DFT results

* GaAl₃O₆ in P-1, no. 2: r2SCAN stiffness matrix element C44 134 GPa, stiffness matrix element C55 120 GPa, stiffness matrix element C66 66.8 GPa, stiffness matrix element C14 -0.2 GPa, stiffness matrix element C15 -22.2 GPa, stiffness matrix element C16 -0.1 GPa
* B2 AuZn in Pm-3m: r2SCAN stiffness matrix element C11 144 GPa, stiffness matrix element C12 133 GPa, stiffness matrix element C44 53.1 GPa; vs measured: C11 = 147.4 GPa (single crystal, experiment), C12 = 133.9 GPa (single crystal, experiment), C44 = 66.6 GPa (single crystal, 0 K, resonant ultrasound spectroscopy)
* RuO₂ in P2₁/c, no. 14: r2SCAN stiffness matrix element C11 439 GPa, stiffness matrix element C12 191 GPa, stiffness matrix element C13 184 GPa, stiffness matrix element C22 308 GPa, stiffness matrix element C23 211 GPa, stiffness matrix element C33 405 GPa
* SrGeSeO₆ in P-31c, no. 163: r2SCAN stiffness matrix element C11 280 GPa, stiffness matrix element C12 111 GPa, stiffness matrix element C13 57.7 GPa, stiffness matrix element C33 150 GPa, stiffness matrix element C44 48.5 GPa, stiffness matrix element C15 23.4 GPa